Calculated properties

Co₃Ni in Pm-3m, no. 221, at 6 GPa | MEAM (force field) | lowest optical phonon frequency at Γ (imaginary shown as negative): 217.2 cm-1
CsCaP in P-62m | PET-MAD-S 1.6+D3(BJ) (machine-learned potential) | lowest optical phonon frequency at Γ (imaginary shown as negative): -131.9 cm-1
Y₃PdAg₂ in P4/mmm, no. 123 | GGA-PBEsol | lowest optical phonon frequency at Γ (imaginary shown as negative): 59.83 cm-1 | phonon-limited in-plane resistivity ρab at room temperature: 19.91 μΩ·cm | phonon-induced electrical resistivity in the c direction at room temperature: 22.93 μΩ·cm | e-ph coupling constant: 0.438 | 300 K electron mean free path: 5.632 nm
TiPd₇ in I4/mmm, no. 139, +2.4% biaxial strain in the (100) plane | EAM (force field) | lowest optical phonon frequency at Γ (imaginary shown as negative): 68.40 cm-1
CoAuCu in P3m1, no. 156, +2% biaxial strain in the (11-20) plane | MACE-MPA-0 (machine-learned potential) | lowest optical phonon frequency at Γ (imaginary shown as negative): 60.22 cm-1
ordered In₀.₆Al₀.₄P₀.₆Sb₀.₄ in R3m, no. 160, +0.75% shear strain between [11-20] and [0001] | r²SCAN | lowest optical phonon frequency at Γ (imaginary shown as negative): 30.58 cm-1
manganese aluminum in P4/mmm, no. 123 | r²SCAN (remark: doubtful) | lowest optical phonon frequency at Γ (imaginary shown as negative): 304.6 cm-1
InGeS3 in C2/m, -2% biaxial strain in the (001) plane | r2SCAN+D3(BJ) | lowest optical phonon frequency at Γ (imaginary shown as negative): 29.80 cm-1
CaLu₂Au₃ in P4/mmm, no. 123 | GGA-PBEsol | lowest optical phonon frequency at Γ (imaginary shown as negative): 42.44 cm-1 | phonon-limited in-plane resistivity ρab at room temperature: 14.69 μΩ·cm | phonon-induced electrical resistivity in the c direction at room temperature: 24.95 μΩ·cm | e-ph coupling constant: 0.368 | 300 K electron mean free path: 7.610 nm
GeF4 in I-43m | rVV10 | lowest optical phonon frequency at Γ (imaginary shown as negative): 131.7 cm-1
ordered In₀.₄Ga₀.₂Al₀.₄P in I-4m2, no. 119, +2.25% shear strain between [110] and [001] | r²SCAN | lowest optical phonon frequency at Γ (imaginary shown as negative): 61.65 cm-1 | mean high-frequency relative permittivity: 8.599 | long-wavelength index of refraction (isotropic average): 2.932
Rb2RuO2Cl4 in I4/mmm | GGA-PBEsol (remark: doubtful: two programs disagree under PBEsol) | lowest optical phonon frequency at Γ (imaginary shown as negative): -117.2 cm-1
phenacite-type germanium nitride | GGA-PBEsol | lowest optical phonon frequency at Γ (imaginary shown as negative): 105.0 cm-1 | mean high-frequency relative permittivity: 5.184 | long-wavelength index of refraction (isotropic average): 2.277 | extraordinary minus ordinary refractive index: 0.026 [measured: Ge3N4 (Fd-3m): refractive index = 2.4 (Brillouin scattering combined with laser ultrasonics)]
iodine monofluoride in Cmcm, no. 63 | HSE06+D3 | lowest optical phonon frequency at Γ (imaginary shown as negative): 14.94 cm-1
Ni₂PdIn in P4/mmm, no. 123, on the lattice of Ni2AuIn | GGA-PBEsol | lowest optical phonon frequency at Γ (imaginary shown as negative): 91.21 cm-1
ZnGa₂SiAs₄ in I-42m, no. 121, +2% biaxial strain in the (100) plane | PET-OMAD-S (machine-learned potential) | lowest optical phonon frequency at Γ (imaginary shown as negative): 75.37 cm-1
KAuICl in R3m, no. 160 | GGA-PBEsol | lowest optical phonon frequency at Γ (imaginary shown as negative): 47.91 cm-1 | mean high-frequency relative permittivity: 2.687 | long-wavelength index of refraction (isotropic average): 1.639 | extraordinary minus ordinary refractive index: 0.324
ordered AuBr₁.₅Cl₀.₅ in Pm, no. 6, at 8 GPa | rVV10 | lowest optical phonon frequency at Γ (imaginary shown as negative): 49.95 cm-1
InAl₂NP₂ in I-4m2, no. 119, +1.5% shear strain between [100] and [001] | GGA-PBEsol | lowest optical phonon frequency at Γ (imaginary shown as negative): 78.76 cm-1 | average lattice thermal conductivity at room temperature: 12.81 W m-1 K-1 | κL perpendicular to c at room temperature: 15.92 W m-1 K-1 | average κL at room temperature (isotopically pure): 12.83 W m-1 K-1
HfZrTiSe₆ in P312, no. 149, at 2 GPa | r2SCAN+D3(BJ) | lowest optical phonon frequency at Γ (imaginary shown as negative): 63.87 cm-1
LaCu2InO4 in P-3m1, +3% biaxial strain in the (0001) plane, other dimensions held | SevenNet-0 (machine-learned potential) | lowest optical phonon frequency at Γ (imaginary shown as negative): 34.99 cm-1
Al₂NP in R3m, no. 160 | vdW-DF2 | lowest optical phonon frequency at Γ (imaginary shown as negative): 161.4 cm-1
Mg₃Zn₄Te₇ in R3m, no. 160 | GGA-PBEsol | lowest optical phonon frequency at Γ (imaginary shown as negative): 19.97 cm-1 | average lattice thermal conductivity at room temperature: 6.630 W m-1 K-1 | κL perpendicular to c at room temperature: 7.149 W m-1 K-1 | average κL at room temperature (isotopically pure): 6.809 W m-1 K-1
Pd₃Cu₂Ge in Cmmm, no. 65 | MACE-MPA-0 (machine-learned potential) | lowest optical phonon frequency at Γ (imaginary shown as negative): 83.93 cm-1
ordered ZnS₀.₈Te₀.₂ in P3m1, no. 156, -1% uniaxial strain along [1-100] | Stillinger-Weber (force field) | lowest optical phonon frequency at Γ (imaginary shown as negative): 23.97 cm-1
LaBiCu2O2Te2 in P4mm, on the lattice of LaYCu2O2Te2 | GGA-PBEsol | lowest optical phonon frequency at Γ (imaginary shown as negative): 43.43 cm-1
CeIr in P6₃/mmc, no. 194 | GGA-PBEsol | lowest optical phonon frequency at Γ (imaginary shown as negative): 95.26 cm-1
LaPdZn₂Al in Imm2, no. 44 | r²SCAN | lowest optical phonon frequency at Γ (imaginary shown as negative): 76.39 cm-1
HfIr₂Ga in I4/mmm, no. 139 | PET-OMat-S (machine-learned potential) | lowest optical phonon frequency at Γ (imaginary shown as negative): 115.5 cm-1
La₃YO in Pm-3m, no. 221, at 2 GPa | MACE-MPA-0 (machine-learned potential) | lowest optical phonon frequency at Γ (imaginary shown as negative): 58.95 cm-1
ordered Sc₀.₂₅In₀.₂₅Al₀.₅N in P2/m, no. 10, at 6 GPa | r²SCAN | lowest optical phonon frequency at Γ (imaginary shown as negative): 166.2 cm-1 | average lattice thermal conductivity at room temperature: 18.75 W m-1 K-1 | average κL at room temperature (isotopically pure): 18.77 W m-1 K-1
LiMn2IO6 in R3 | GGA-PBEsol | lowest optical phonon frequency at Γ (imaginary shown as negative): 147.4 cm-1